DFT results

HSE06 hybrid DFT predicts that CuFeO2 (P3221) has a cell volume per atom of 13.9 Å³ per atom. In the lab, CuFeO2 (R-3m) shows a volume of 11.41 Å³/atom (diffraction). HSE06 hybrid DFT gives Sc5C (R-3m) a cell volume per atom of 21.6 Å³ per atom. BEEF-vdW predicts that MgBeCd4Se2Te4 (C2) (-1% uniaxial strain along [010]) has a cell volume per atom of 31.6 Å³ per atom. r2SCAN meta-GGA predicts that Co2NiPdN (P4/mmm) has a cell volume per atom of 10.9 Å³ per atom. r2SCAN meta-GGA gives TiV3O4 (P-4m2) a cell volume per atom of 9.7 Å³ per atom. PBE+U predicts that Fe2GaAsO6 (R3) has a cell volume per atom of 11.0 Å³ per atom. vdW-DF-cx gives double perovskite Cs2NaFeCl6 a cell volume per atom of 27.3 Å³ per atom. In the lab, it shows a volume of 27.64 Å³/atom (300 K, diffraction). GGA-PBEsol gives CuAl3Se (R-3m) a cell volume per atom of 19.0 Å³ per atom. HSE06 hybrid DFT gives ordered Ba0.5Ca0.5TiO3 (Pmm2) (-2.4% biaxial strain parallel to (100)) a cell volume per atom of 11.8 Å³ per atom. r2SCAN meta-GGA predicts that Nb4FeNi (P4/mcc) has a cell volume per atom of 15.7 Å³ per atom. r2SCAN meta-GGA gives CoNi3SiGe (P3m1) a cell volume per atom of 11.0 Å³ per atom. r2SCAN meta-GGA gives Sc7Ir2S2 (Imm2) a cell volume per atom of 19.4 Å³ per atom. r2SCAN+rVV10 gives In2Sb2Te5 (P-3m1) a cell volume per atom of 34.4 Å³ per atom. HSE06 hybrid DFT gives Pd5Ge7 (I4mm) a cell volume per atom of 17.3 Å³ per atom. HSE06 hybrid DFT gives murdochite-type Ni6MnO8 (Fm-3m) a cell volume per atom of 9.6 Å³ per atom. Measurements on it find a volume of 9.60 Å³/atom (diffraction). r2SCAN meta-GGA gives WC-type TaN a cell volume per atom of 10.8 Å³ per atom. In the lab, it shows a volume of 10.78 Å³/atom (diffraction). r2SCAN meta-GGA gives TiV5CrMo (Immm) a cell volume per atom of 13.7 Å³ per atom. r2SCAN meta-GGA gives Fr5HBr4 (I4/m) a cell volume per atom of 49.1 Å³ per atom. r2SCAN meta-GGA gives Ni2AgGa2 (P4/mbm) a cell volume per atom of 13.3 Å³ per atom. r2SCAN+rVV10 gives Rb2K2BeP2 (R-3m) a cell volume per atom of 33.6 Å³ per atom. r2SCAN meta-GGA gives LaPt2B (P6222) a cell volume per atom of 17.7 Å³ per atom. As measured, it has a volume of 17.38 Å³/atom (diffraction). MS1 gives KMgVO4 (Cmcm) a cell volume per atom of 13.7 Å³ per atom. r2SCAN meta-GGA gives Ca2Lu2Sn2O (I4/mmm) a cell volume per atom of 24.9 Å³ per atom. r2SCAN+rVV10 gives Y4Mg3Sn (R-3m) a cell volume per atom of 26.7 Å³ per atom.